DFT results

crystal  space group  system  method  result  experiment
ordered In<sub>0.25</sub>Ga<sub>0.75</sub>Sb  Pm  substitutional Sn on the Ga site (site 2 of 3), site fraction 1/12  r2SCAN meta-GGA  a 7.260 Å; cell parameter along the b axis 4.438 Å; c lattice constant 7.714 Å; average distance from the dopant site to its 4 nearest neighbors 2.866 Å; change in cell volume per atom 2.255 %  -
Mn4GaAl  Cmmm  -  r2SCAN meta-GGA  a 3.928 Å; cell parameter along the b axis 8.812 Å; c lattice constant 3.928 Å; density ρ 7.730 g/cc; avg. NN distance r<sub>NN</sub> 2.398 Å; smallest first-neighbour distance of gallium 2.510 Å  -
Hf<sub>2</sub>PdAl<sub>3</sub>  P6<sub>3</sub>/mmc  -  r2SCAN meta-GGA  a 5.297 Å; c lattice constant 8.330 Å  -
kagome-staircase Ni<sub>3</sub>V<sub>2</sub>O<sub>8</sub>  -  -  revPBE  a 5.985 Å; cell parameter along the b axis 11.572 Å; c lattice constant 8.331 Å  a = 5.928, b = 11.384, c = 8.241 Å (orthorhombic kagome staircase, 300 K, Cmca setting, powder XRD, on the paper's own axes)
NaLiGeTeO6  R3  +2% biaxial strain in the (0001) plane  HSE06 hybrid DFT  a 5.159 Å; c lattice constant 15.86 Å; density ρ 4.446 g/cc; avg. NN distance r<sub>NN</sub> 1.957 Å; smallest first-neighbour distance of lithium 1.968 Å; distance from Li to its farthest first-shell neighbor 1.968 Å  -
α-spodumene (LiAlSi<sub>2</sub>O<sub>6</sub>)  -  -  r2SCAN0  a 9.439 Å; cell parameter along the b axis 8.336 Å; c lattice constant 5.192 Å; lattice parameter β 110.42 degrees  a = 9.466, b = 8.394, c = 5.22 Å (295 K, synchrotron powder XRD, on the paper's own axes)
ordered ZnS<sub>0.4</sub>Se<sub>0.2</sub>Te<sub>0.4</sub>  Cm  (001)-plane biaxial strain: -2%  HSE06 hybrid DFT  a 13.28 Å; cell parameter along the b axis 4.002 Å; c lattice constant 10.01 Å; density ρ 5.140 g/cc; avg. NN distance r<sub>NN</sub> 2.411 Å; smallest first-neighbour distance of zinc 2.324 Å  -
InGaZnO<sub>4</sub>  R3m  -1.5% strain applied along the [11-20] axis  r2SCAN meta-GGA  a 3.314 Å; c lattice constant 25.87 Å; density ρ 6.425 g/cc; avg. NN distance r<sub>NN</sub> 1.978 Å; smallest first-neighbour distance of oxygen 1.901 Å; distance from O to its farthest first-shell neighbor 2.199 Å  InGaZnO4 (amorphous): density = 5.9 g/cm³ (film, X-ray reflectivity)
ordered Ga<sub>2.5</sub>Al<sub>0.5</sub>BN<sub>4</sub>  P3m1  P = 3 GPa  HSE06 hybrid DFT  a 3.022 Å; c lattice constant 19.73 Å; density ρ 5.418 g/cc; avg. NN distance r<sub>NN</sub> 1.779 Å; smallest first-neighbour distance of boron 1.497 Å; distance from B to its farthest first-shell neighbor 1.506 Å  -
Sc<sub>2</sub>PbTiO<sub>6</sub>  R3  (0001)-plane biaxial strain: +3.6%  r2SCAN meta-GGA  a 5.633 Å; c lattice constant 14.16 Å; density ρ 5.647 g/cc; avg. NN distance r<sub>NN</sub> 2.071 Å; smallest first-neighbour distance of titanium 1.964 Å; distance from Ti to its farthest first-shell neighbor 2.077 Å  -
wurtzite AlSb  P63mc  -  r2SCAN meta-GGA  a 4.354 Å; c lattice constant 7.178 Å; density ρ 4.191 g/cc; avg. NN distance r<sub>NN</sub> 2.672 Å  AlSb (sphalerite, F-43m): density = 4.218 g/cm³
chalcopyrite CuGaS2  I-42d  -1.5% biaxial strain in the (001) plane  HSE06 hybrid DFT  a 5.285 Å; c lattice constant 10.71 Å; density ρ 4.381 g/cc; avg. NN distance r<sub>NN</sub> 2.293 Å; smallest first-neighbour distance of sulfur 2.287 Å; distance from S to its farthest first-shell neighbor 2.311 Å  unstrained CuGaS2 (chalcopyrite, I-42d): a = 5.351, c = 10.484 Å (single crystal, X-ray diffraction); unstrained CuGaS2 (gallite, I-42d): density = 4.35 g/cm³ (calculated from X-ray cell)
Ba<sub>2</sub>CuNi<sub>3</sub>P<sub>8</sub>  P-4m2  -  r2SCAN meta-GGA  a 6.547 Å; c lattice constant 5.811 Å; density ρ 5.080 g/cc; avg. NN distance r<sub>NN</sub> 2.364 Å  -
Na<sub>2</sub>ZnGe<sub>2</sub>Se<sub>6</sub>  I4/mcm  -  HSE06+D3  a 7.574 Å; c lattice constant 18.552 Å  a = 7.757, c = 18.734 Å (293 K, diffraction)
Zr<sub>2</sub>PtS<sub>6</sub>  P-3m1  +1% strain applied along the [1-100] axis  HSE06+D3  a 3.633 Å; c lattice constant 17.18 Å; density ρ 4.848 g/cc; avg. NN distance r<sub>NN</sub> 2.493 Å; smallest first-neighbour distance of platinum 2.390 Å; distance from Pt to its farthest first-shell neighbor 2.397 Å  -
Sb4Se2S  R-3m  at 1.5 GPa  r2SCAN+D3(BJ)  a 4.060 Å; density ρ 6.037 g/cc; avg. NN distance r<sub>NN</sub> 2.819 Å; mean distance between the Sb site and its first-shell neighbors 2.838 Å  -
Mo5Pt4  I4/mmm  -  r2SCAN meta-GGA  a 8.418 Å; c lattice constant 3.889 Å; density ρ 15.19 g/cc; avg. NN distance r<sub>NN</sub> 2.726 Å; closest atom–atom distance 2.698 Å  -
CsDyZnTe<sub>3</sub>  Cmcm  -  LAK  a 4.495 Å; cell parameter along the b axis 17.163 Å; c lattice constant 11.867 Å  a = 4.384, b = 16.709, c = 11.619 Å (153 K, diffraction, on the paper's own axes)
wurtzite CdS  P6<sub>3</sub>mc  -  r2SCANh  a 4.159 Å; c lattice constant 6.752 Å  a = 4.13, c = 6.69 Å (wurtzite)
Y<sub>4</sub>N<sub>2</sub>S<sub>2</sub>Se  C2/m  -  HSE06 hybrid DFT  a 12.97 Å; cell parameter along the b axis 3.843 Å; c lattice constant 10.01 Å; density ρ 4.470 g/cc; avg. NN distance r<sub>NN</sub> 2.367 Å; β (conventional cell) 128.3 degrees  -
ordered Cd<sub>0.8</sub>Zn<sub>0.2</sub>Se<sub>0.2</sub>Te<sub>0.8</sub>  I-4m2  -  DFT (PBEsol)  a 4.473 Å; c lattice constant 31.66 Å; density ρ 5.790 g/cc; avg. NN distance r<sub>NN</sub> 2.714 Å  -
Cr<sub>3</sub>Ni<sub>12</sub>Zn  P4/mmm  -  r2SCAN meta-GGA  a 3.521 Å; c lattice constant 14.12 Å  -
Sr<sub>2</sub>Au<sub>6</sub>In  Fm-3m  P = 1 GPa  r2SCAN meta-GGA  a 9.472 Å; density ρ 11.50 g/cc; avg. NN distance r<sub>NN</sub> 2.851 Å; smallest first-neighbour distance of gold 2.704 Å; distance from Au to its farthest first-shell neighbor 2.874 Å; volumetric change -1.349 %  -
K<sub>2</sub>AgAuS<sub>2</sub>  C2/m  -  r2SCAN meta-GGA  a 8.070 Å; cell parameter along the b axis 6.360 Å; c lattice constant 6.277 Å; density ρ 4.611 g/cc; avg. NN distance r<sub>NN</sub> 2.642 Å; β (conventional cell) 91.57 degrees  -
LaCuOS  P4/nmm  -  RPBE  a 4.037 Å; c lattice constant 8.687 Å  a = 3.994, c = 8.521 Å
ZrPt  Cmcm  -  PBE+D3  a 3.385 Å; cell parameter along the b axis 10.318 Å; c lattice constant 4.292 Å  -
KRbLaYTe4  P2/m  -1.6% biaxial strain in the (001) plane  HSE06 hybrid DFT  a 7.858 Å; cell parameter along the b axis 4.537 Å; c lattice constant 8.888 Å; density ρ 4.731 g/cc; avg. NN distance r<sub>NN</sub> 3.247 Å; smallest first-neighbour distance of lanthanum 3.199 Å  -
TmMn<sub>6</sub>GaGe<sub>5</sub>  P6mm  -  DFT (PBE)  a 5.162 Å; c lattice constant 8.143 Å  -
ordered Ga<sub>3.5</sub>Al<sub>0.5</sub>N<sub>3</sub>P  P3m1  -  r2SCAN meta-GGA  a 3.325 Å; c lattice constant 22.08 Å  -
SnGeSi<sub>4</sub>  P3m1  P = 4 GPa  r2SCAN meta-GGA  a 3.940 Å; c lattice constant 9.704 Å; density ρ 3.865 g/cc; avg. NN distance r<sub>NN</sub> 2.376 Å; smallest first-neighbour distance of silicon 2.310 Å; distance from Si to its farthest first-shell neighbor 2.549 Å  -
Ti<sub>5</sub>Se<sub>4</sub>  I4/m  -  r2SCAN meta-GGA  a 9.688 Å; c lattice constant 3.496 Å  -
Pd<sub>3</sub>Si  Pnma  -  MS2  a 5.757 Å; cell parameter along the b axis 7.543 Å; c lattice constant 5.242 Å  a = 5.735, b = 7.555, c = 5.26 Å (diffraction, on the paper's own axes)